First-principles data

RbLuTe₂ (rubidium lutetium telluride) [P-3m1, no. 164] | HSE06 | calculated least direct gap 2.45 eV
T2-Al₂MgC₂, at p = 4 GPa | PBEsol | volume 11 Å³ per atom; vs lab value: Al2MgC2 (P-3m1) at ambient pressure: volume = 11.49 Å³/atom (298 K, diffraction)
ZnTl₂SiSe₄ [I-42m, no. 121] | HSE06 | calculated least direct gap 1.02 eV
rubidium metaphosphate [C222₁, no. 20] | r2SCAN | volume 17 Å³ per atom; vs lab value: RbPO3 (P21/c): volume = 16.50 Å³/atom (diffraction)
Hg center in a 700 nm layer of Ga₁₉In₁₇N₃₆ doped at 1·10¹⁷ cm⁻³ | HSE06 with charge correction, band edges from PBE+U corrected to HSE06 | level above the valence edge 0.7621 eV
LuTe₂ (lutetium telluride) [P-3m1, no. 164] | r2SCAN+rVV10 | calculated band gap 0.0 eV
ordered NaTaTe₀.₅S₁.₅ [P3m1, no. 156], temperature: 300 | Boltzmann equation in PET-MAD, on a structure that the potential relaxed and DFT didn't | share of the lattice thermal conductivity that is tunnelling between modes at 300 K by the Boltzmann equation in a learned potential 1 % | share of the heat-carrying phonons' scattering that is by four-phonon collisions at 300 K by the Boltzmann equation in a learned potential 9 % | free path beyond which half of the heat is carried at 300 K by the Boltzmann equation in a learned potential 36.7 nm
MgCd₃Zn₂S₆ (magnesium cadmium zinc sulfide) [P3m1, no. 156], under biaxial strain of +2% in the (0001) plane, other dimensions fixed | HSE06@PBE | calculated band gap 2.3 eV
α-boron | GW (G0W0 from PBE) | calculated smallest direct gap 2.248 eV; vs lab value: B (amorphous): smallest direct gap = 2.08 eV (298 K, onset of direct absorption, tentative assignment, 0.37 um film, optical absorption)
lithium tetrafluoronickelate(II) [P2, no. 3] | r2SCAN | density 3.57 g/cm³ | energy above competing phases 39 meV/atom | cohesive energy 4.36 eV/atom; vs lab value: Li2NiF4 (inverse spinel, Fd-3m): density = 3.44 g/cm³
intermetallic La₆PbBi [Fm-3m, no. 225] | r2SCAN | volume 33 Å³ per atom
KNa2BiF6 [R3] | r2SCAN+rVV10 | formation energy -2.8 eV per atom
intermetallic Y₂CoAl₈ [P4/mmm, no. 123] | SevenNet-0 (machine-learned potential) | bulk modulus 79 GPa
NaLi₂Sb (sodium lithium antimonide) [Fm-3m, no. 225] | r2SCAN+rVV10 | density 3.38 g/cm³ | energy above competing phases -15 meV/atom | cohesive energy 2.49 eV/atom
NiAs-type SnPt | PBEsol | density 13.00 g/cm³ | mean distance to the nearest neighbour 2.730 Å | lattice constant a 4.128 Å | lattice constant c 5.434 Å | mean distance from the Pt site to its 8 nearest neighbours 2.737 Å; vs lab value: density = 13.18 g/cm³ (niggliite, nickeline group), a = 4.1, c = 5.43 Å (NiAs type)
MgSiO₆H₆ [P2₁, no. 4] | G0W0 from r2SCAN, before the exciton | calculated band gap by G0W0, before the exciton 9.48 eV